DFT results

Y5PdSb2 (Pnma)
functional: r2SCAN+rVV10
field gradient Vzz (Pd): 9.86 ×10²¹ V/m²
field gradient's asymmetry (Pd): 0.30
quadrupole coupling size (Pd): 157 MHz
highest NQR line (Pd): 46.4 MHz
field gradient Vzz (Sb): -5.67 ×10²¹ V/m²
field gradient's asymmetry (Sb): 0.86

cubic AlCa2O6Ta (No. 225)
functional: r2SCAN+D3(BJ)
static permittivity: 89.4
measured: Ca(Al0.5Ta0.5)O3 (alloy, perovskite, P21/c): static permittivity 20 (ceramic, microwave frequency)

Aurivillius-phase strontium bismuth tantalate (No. 36), Er-for-Bi substitution, growth conditions most conducive to defect formation
functional: r2SCAN with HSE06 band edges
formation energy with Fermi level at valence band top (charge +4): -2.61 eV
formation energy with Fermi level at valence band top (charge +3): -1.62 eV
formation energy with Fermi level at valence band top (charge +2): -0.80 eV
formation energy with Fermi level at valence band top (charge 0): 0.72 eV

2H-barium manganite (21-30) (No. 194), terminated by O over O, Ba and O, from the bulk band edges
functional: HSE06 hybrid DFT
surface ionization energy: 6.64 eV

low-temperature phase manganese bismuth (0001) (No. 194), terminated by a half layer of Bi over Mn
functional: r2SCAN meta-GGA
work function: 4.52 eV

Ca2MnBr6 (C2/m), sheet, 2 layers
functional: HSE06 hybrid DFT
surface electron affinity: 2.92 eV

orthorhombic AsC2Zr4 (No. 63)
functional: r2SCAN meta-GGA
energy of formation: -1.04 eV/atom

triclinic C22H15ClN2 (No. 2)
functional: r2SCAN+rVV10
mean Bader charge (C): 0.09 e
mean Bader charge (H): 0.07 e
mean Bader charge (N): -1.33 e
mean Bader charge (Cl): -0.26 e

tetragonal AlBCu2S4 (No. 82)
functional: HSEsol, of the electrons alone, at long wavelengths
birefringence: 0.031
refractive index: 2.487

hexagonal CrSe8Ta3 (No. 187), Sb-for-Ta substitution (site 2 of 2), substitution level 1/9
functional: rVV10
remark: not the ground state
lattice constant a: 3.538 Å
lattice constant c: 25.29 Å
mean distance from the doped site to its 6 nearest neighbours: 2.865 Å
change in volume per atom: 2.598 %

trigonal H6MgSr2 (No. 164), p-type carriers
functional: r2SCAN+SOC
Seebeck coefficient at 600 K (doping 1e+18 per cm³): 686 μV/K
Seebeck coefficient at 600 K (doping 1e+19 per cm³): 488 μV/K
Seebeck coefficient at 600 K (doping 1e+20 per cm³): 291 μV/K
Seebeck coefficient at 600 K (doping 1e+21 per cm³): 106 μV/K

monoclinic As2Ba6NTe (No. 14)
functional: r2SCAN+rVV10
volume: 36.8 Å³/atom

zircon-type ScVO4 (I41/amd), +3% biaxial strain in the (110) plane
functional: MACE-MPA-0 (machine-learned potential)
volume: 12.5 Å³/atom
measured: unstrained ScVO4 (I41/amd): volume 11.72 Å³/atom (diffraction)

GaN channel with an amorphous Be0.8Ta0.2O1.3 dielectric
functional: r2SCAN with hybrid band edges
remark: a learned potential made the glass
hole barrier: 1.493 eV

TiSnO4 (Pmma)
functional: r2SCAN+U
bulk modulus: 182 GPa

tetragonal AsGaTa (No. 129)
functional: r2SCAN meta-GGA
nearest neighbours (Ga–Ga): 2.51 Å
nearest neighbours (Ta–As): 2.68 Å

tetragonal Cu4NiPd (No. 123)
functional: r2SCAN meta-GGA
states at the Fermi level per eV per atom of its element (Ni 3d): 0.72
states at the Fermi level per eV per atom of its element (Pd 4d): 0.22
states at the Fermi level per eV per atom of its element (Cu 3d): 0.11

trigonal K3LaO6Sb2 (No. 164)
functional: r2SCAN meta-GGA
energy above hull: 0.0 meV/atom
cohesive energy: 4.53 eV/atom
density: 4.12 g/cm³
formation energy with spin-orbit coupling: -2.140 eV/atom

triclinic Fe11O12 (No. 2)
functional: r2SCAN+U
elastic constant (C45): 1.3 GPa
elastic constant (C46): 1.8 GPa
elastic constant (C56): 0.9 GPa

tetragonal GeNi2SbZr2 (110) (No. 122), film thickness 6.3 Å
functional: HISS
work function: 4.04 eV

orthorhombic CoO8Sr4Ti (No. 65)
functional: r2SCAN+U
electron density of states mass: 7.6 m_e
effective density of conduction states at 300 K: 5.3e+20 per cm³
distance to the next conduction band of its spin: 0.00 eV
hole mass: 2.7 m_e
hole density of states mass: 5.0 m_e
effective density of valence states at 300 K: 2.8e+20 per cm³

hexagonal BaLiSb (No. 194)
functional: r2SCAN meta-GGA
shear modulus: 25 GPa
Young's modulus: 60 GPa

F-43m SiC(110) on F-43m BP(110)
functional: r2SCAN+rVV10 with HSE06 band edges
valence offset (film less substrate): -1.66 eV
conduction offset (film less substrate): -1.39 eV

CoMn2S4 (Fd-3m)
functional: r2SCAN meta-GGA
nearest neighbours (Co–S): 2.22 Å
nearest neighbours (Mn–S): 2.43 Å

Cs2Cd3Te4 (Ibam), on the r2SCAN+rVV10 structure
functional: an optimally tuned hybrid with spin-orbit coupling
theoretical band gap: 2.78 eV
measured: band gap 2.45 eV (single crystal, direct, undoped)

orthorhombic GeLaSe4Tl (No. 61), vacancy on the Se sublattice, 8c site (0.09, 0.66, 0.7), most favorable growth conditions for this defect
functional: r2SCAN+rVV10 with HSE06 band edges
remark: further charges may be stable
formation energy with Fermi level at valence band top (charge +2): 0.07 eV
formation energy with Fermi level at valence band top (charge +1): 0.60 eV
formation energy with Fermi level at valence band top (charge 0): 0.93 eV

monoclinic NPSr2Zn (No. 11), p-type carriers
functional: HSE06+SOC
Seebeck coefficient at 600 K (doping 1e+18 per cm³): 562 μV/K
Seebeck coefficient at 600 K (doping 1e+19 per cm³): 365 μV/K
Seebeck coefficient at 600 K (doping 1e+20 per cm³): 179 μV/K
Seebeck coefficient at 600 K (doping 1e+21 per cm³): 32 μV/K

tetragonal Ca2Ga4NiZn3 (No. 115)
functional: r2SCAN meta-GGA
mean Bader charge (Ca): 1.40 e
mean Bader charge (Ni): -0.50 e
mean Bader charge (Zn): -0.33 e
mean Bader charge (Ga): -0.33 e

ReIr3 (P63/mmc), (10-10) surface
functional: r2SCAN meta-GGA
surface energy: 2.86 J/m2

monoclinic C17H13CuN3O6 (No. 5)
functional: r2SCAN+rVV10
magnetisation: 0.031 T

tetragonal CrPt12Zn3 (No. 123), -1.5% biaxial strain parallel to (001)
functional: r2SCAN meta-GGA
lattice constant a: 3.837 Å
lattice constant c: 15.85 Å
density: 18.43 g/cm³
mean distance to the nearest neighbour: 2.713 Å
shortest distance from Zn to its first shell of neighbours: 2.713 Å
longest distance from Zn to its first shell of neighbours: 2.790 Å

cubic BKMgO3 (No. 198)
functional: r2SCAN meta-GGA
nearest neighbours (B–O): 1.37 Å
nearest neighbours (Mg–O): 2.10 Å
nearest neighbours (K–O): 2.75 Å